Computed values

crystal & symmetry & system & theory & cell volume per atom [Å³/atom] & measured \\
\hline
ordered MgS0.5Se0.25Te0.25 & I-42m, tetragonal & - & MACE-MPA-0 (machine-learned potential) & 26.9 & - \\
rutile GeO2 & P42/mnm & - & SevenNet-0 (machine-learned potential) & 9.7 & volume = 9.20 Å³/atom (diffraction) \\
ordered Mg0.4Hg0.4Zn0.2Te & R3m, rhombohedral & - & PET-MAD-S 1.6 (machine-learned potential) & 26.9 & - \\
NiAs-type TiS & - & - & DFT (LDA) & 14.0 & volume = 15.18 Å³/atom (diffraction) \\
La4Bi2PN2 & C2/m & - & r²SCAN+rVV10 & 29.8 & - \\
Y3Sc2Al3O12 & Ia-3d & - & DFT-r2SCAN & 11.7 & volume = 11.55 Å³/atom (diffraction) \\
C16H11ClO & P1, triclinic & ε_biax = -0.5% in the (001) plane & PET-MAD-S 1.6+D3(BJ) (machine-learned potential) & 10.1 & unstrained C16H11ClO (P1): volume = 10.22 Å³/atom (100 K, diffraction) \\
rock-salt CaS & - & - & r²SCAN+rVV10 & 22.8 & volume = 23.03 Å³/atom (diffraction) \\
ZnAg2Mn2O6 & R-3 & - & DFT-HSE06 & 11.7 & - \\
CdSe & R3m, rhombohedral & - & optB88-vdW & 29.6 & CdSe (P63mc): volume = 28.05 Å³/atom (diffraction) \\
MoAt3 & P6_3/mcm, hexagonal & - & r²SCAN+rVV10 & 38.7 & - \\
YBi3Mo4N12 & C2, monoclinic & - & DFT-HSE06 & 15.8 & - \\
Ta3VRu2 & P4/mmm & - & DFT-r2SCAN & 15.6 & - \\
RbLiGeF6 & P312 & - & DFT-HSE06 & 15.8 & - \\
SrNi5P2 & Immm, orthorhombic & - & DFT-r2SCAN & 13.6 & - \\
Pd2AuHg & Fm-3m, cubic & - & DFT-r2SCAN & 16.9 & - \\